First-principles data

At the r2SCAN level, CaRh5Sb2 (space group Immm) shows an electric field gradient Vzz at Ca of 1.73 ×10²¹ V/m², a calcium electric field gradient (EFG) asymmetry parameter of 0.03, an absolute value of the nuclear quadrupole coupling constant of calcium of 1.71 MHz, a highest pure quadrupole resonance frequency of calcium of 0.366 MHz, an electric field gradient Vzz at Sb of 12.5 ×10²¹ V/m² and an antimony electric field gradient (EFG) asymmetry parameter of 0.65.
At the r2SCAN+rVV10 level, Tl3(SeO4)2 (space group R-3m) shows a thallium 6s density of states at the Fermi energy per eV per thallium atom of 0.40, a thallium 6p density of states at the Fermi energy per eV per thallium atom of 0.010, a selenium 4p density of states at the Fermi energy per eV per selenium atom of 0.011 and an oxygen 2p density of states at the Fermi energy per eV per oxygen atom of 0.14.
According to r2SCAN with spin–orbit coupling, SrYCoO4 (space group I4mm) has a valence-band spin splitting of 5 meV, a spin splitting of the conduction band of 0.00 meV and a spin-splitting strength α in the conduction band of 0.06 eV Å.
According to r2SCAN with spin–orbit coupling, Heusler Co2VAl has a spin magnetization of 0.50 T. As measured, Co2VAl (Fm-3m) has a saturation moment per atom of 0.412 μB (L2_1/B2, partial B2 disorder).
At the vdW-DF-cx level, Sc2CF2 (space group P-3m1) shows a V/N of 12.7 A^3/atom.
At the r2SCAN level, BiCuSe2 (space group Pnma) shows an E_f of -0.31 eV/atom. In experiments on BiCuSe2 (phase not stated), the formation enthalpy is -105.9 kJ/mol (298 K, EMF).
At the HSE06 level, the O vacancy in Bi6ZnO7(PO4)2 (space group C2) (direct coordinates 0.03 0.23 0.16, Wyckoff symbol 4c) (remark: further charges may be stable) shows a trap level Et − Ev (2+/0) of 2.83 eV and a trap depth Ec − Et (2+/0) of 1.23 eV.
At the PBEsol level, LaIrIn2 (space group Cmcm) shows an E_f of -0.58 eV/atom.
According to r2SCAN, Ca2ZnP2 (space group Cmc21) (for T = 600 K) has a cubic force at classical thermal amplitudes (% of harmonic) of 25, a Γ_4ph as a percentage of Γ_total for heat-carrying phonons of 12 and a percentage contribution of tunneling to thermal conductivity of 18.
At the r2SCAN level, TiMo8 (space group C2/m) (remark: metallic, and in good metals electrons carry most of the heat) shows a B/G ratio of 2.29, a longitudinal acoustic velocity of 6.46 km/s, a sound velocity vT (shear mode) of 3.39 km/s, a Debye velocity of 3.79 km/s, a Debye temperature θD of 452 K and a minimum lattice thermal conductivity κ_min of 1.2 W/m·K.
At the HSE06 level, a Ba-on-La antisite defect in CaFe2O4-type BaLa2O4 (direct coordinates 0.08 0.25 0.39, Wyckoff symbol 4c) (remark: further charges may be stable) shows a trap level Et − Ev (+/−) of 0.61 eV and a trap depth Ec − Et (+/−) of 3.94 eV.
At the EAM (force field) level, TiCu2 (space group Fd-3m) shows an isotropic shear modulus μ (Hill approximation) of 55.15 GPa, a modulus of elasticity (Hill average) of 144.5 GPa, a ΔE (vs. P6/mmm phase) of -1.42 meV per atom, a Poisson's ratio from the Hill-averaged bulk and shear moduli of 0.310, a polycrystalline longitudinal elastic wave velocity vl of 5.285 km/s and a polycrystalline shear wave velocity of 2.775 km/s.
At the r2SCAN+rVV10 level, Sc3SBr7 (space group P3m1) shows a nearest-neighbour Sc–S distance of 2.48 Å and a nearest-neighbour Sc–Br distance of 2.65 Å.
According to r2SCAN, Be-vacancy-assisted migration of Be-site Na in wurtzite beryllium monoxide (q=-3) (remark: The guest and the vacancy have formal charges of one sign, so they may repel, and be kept together only by the definition) has an E_mig within the (0 0 1) plane of 1.90 eV and a 3D migration energy Em (upper bound) of 2.10 eV.
According to r2SCAN, Co2MnS4 (space group Imma) has an occupation n_3d per Co atom of 7.6, an EF-referenced center of mass of the occupied Co 3d partial DOS of -2.33 eV, an occupation n_3d per Mn atom of 5.3, an EF-referenced center of mass of the occupied Mn 3d partial DOS of -3.57 eV, an occupation n_3p per S atom of 4.7 and an EF-referenced center of mass of the occupied S 3p partial DOS of -4.12 eV.
According to HSE06, Sr6Mn3RuO14 (space group Amm2) has a maximum absolute local magnetic moment on Mn (atomic-sphere integration) of 2.94 μ_B, a maximum absolute local magnetic moment on Ru (atomic-sphere integration) of 1.51 μ_B and a maximum absolute local magnetic moment on O (atomic-sphere integration) of 0.15 μ_B.
At the r2SCAN+rVV10 with HSE06 band edges level, P63/mmc Ho(10-11) on F-43m BAs(110) (remark: this method failed a lab check: a barrier's change between two metals on one substrate; 4f levels left out) shows an n-type barrier height of 1.31 eV and a p-type barrier height of 0.439 eV.
At the BEEF-vdW level, the (100) CaAg2GeS4 surface (space group I222) (film 16.9 angstroms in thickness) shows a surface ionization energy of 5.50 eV.
At the r2SCAN+rVV10 level, Cs3Ca2At2Br5 (space group I4/mmm) shows an n-type DOS effective mass of 0.32 m_0, an effective density of states at the conduction band edge at 300 K of 4.6e+18 per cm³, an energy separation between the two lowest conduction bands of 0.08 eV, an effective mass (holes) of 3.0 m_0, a hole density-of-states effective mass of 7.5 m_0 and a 300 K effective density of valence-band states NV of 5.1e+20 per cm³.
At the WC level, Au2C3S3 (space group P-1) (remark: doubtful: it includes the strain energy of another functional's geometry) shows an E_f of 0.19 eV/atom.
According to r2SCAN, TiPSe (space group Immm) (remark: metallic, and in good metals electrons carry most of the heat) has a B/G ratio of 1.35, a longitudinal acoustic velocity of 6.69 km/s, a sound velocity vT (shear mode) of 4.08 km/s, a Debye velocity of 4.51 km/s, a Debye temperature θD of 526 K and a minimum lattice thermal conductivity κ_min of 1.3 W/m·K.
At the r2SCAN+U level, MgCrSiO5 (space group C2/c) shows a mean-field estimate of the ordering temperature of 170 K, a Curie-Weiss temperature θCW of 167 K, a spin-wave bandwidth of 87 meV, a maximum spin-wave velocity of 2.4 km/s and a minimum spin-wave velocity of 0.20 km/s.
According to r2SCAN, ScHfZn (space group I4mm) has a bandwidth of hyperbolic dispersion of 0.00 eV and a mean imaginary part of the interband dielectric function from 800 to 2500 nm of 36.
At the r2SCAN with HSE06 band edges level, Sc-site Al in Sc4C3 (space group I-43d) (under the most favorable growth conditions for the defect) shows a formation energy in the 0 charge state with the Fermi level at the valence band maximum of 1.02 eV and a formation energy in the -2 charge state with the Fermi level at the valence band maximum of 3.13 eV.
At the r2SCAN+rVV10 shifted to the HSE06 gap level, Ba2MgPuS5 (space group Cmc21) shows a calculated E_onset − Eg of 0.07 eV, a photon energy at which the direct absorption coefficient reaches 10 μm⁻¹ of 2.64 eV, an optical absorption coefficient for vertical transitions at a wavelength of 589 nm of 8.5 per μm and a limiting efficiency of a 0.5-micrometre-thick solar cell based on the direct absorption spectrum of 27.7 %.
At the PBEsol level, Ti2Pd3NiGe3 (space group Amm2) (+1.5% biaxial strain in the (001) plane) shows a density of states within about 0.2 eV of the Fermi energy of 0.971 states/eV per atom, a strain energy of 4.499 meV per atom and a mean in-plane normal stress in the tension-positive convention of 3.429 GPa.
According to r2SCAN, the (11-23) surface of beta-LaSc3(BO3)4 (space group R32) (ending in O over 2 O and B, from the bulk band edges) has a CBM depth below vacuum of 1.60 eV.
At the HSE06 level, the In vacancy in InGa3O6 (space group P-1) shows a trap level Et − Ev (2−/3−) of 2.40 eV and a trap depth Ec − Et (2−/3−) of 1.36 eV.
At the LDA level, Ta2WAl (space group P4/mmm) shows a density of states within about 0.4 eV of the Fermi energy of 0.609 states/eV per atom.
According to PBEsol, zinc-blende beryllium selenide (remark: without LO-TO splitting) has a highest phonon wavenumber at q = 0 (without LO–TO splitting) of 509 cm⁻¹. When BeSe (F-43m) is measured, the highest zone-centre phonon is 501 cm⁻¹ (film, Raman scattering).
At the r2SCAN level, Sr2Pd6GaSi (space group C2/m) shows an occupation n_4d per Pd atom of 9.5, an EF-referenced center of mass of the occupied Pd 4d partial DOS of -2.96 eV, an occupation n_4s per Ga atom of 1.3, an EF-referenced center of mass of the occupied Ga 4s partial DOS of -6.83 eV, an occupation n_4p per Ga atom of 2.4 and an EF-referenced center of mass of the occupied Ga 4p partial DOS of -2.68 eV.
At the r2SCAN+rVV10 level, Gd2TeS2 (space group P-3m1) shows an occupied Te 5p band center relative to the valence band maximum of -1.71 eV, an occupation n_3p per S atom of 4.7 and an occupied S 3p band center relative to the valence band maximum of -2.58 eV.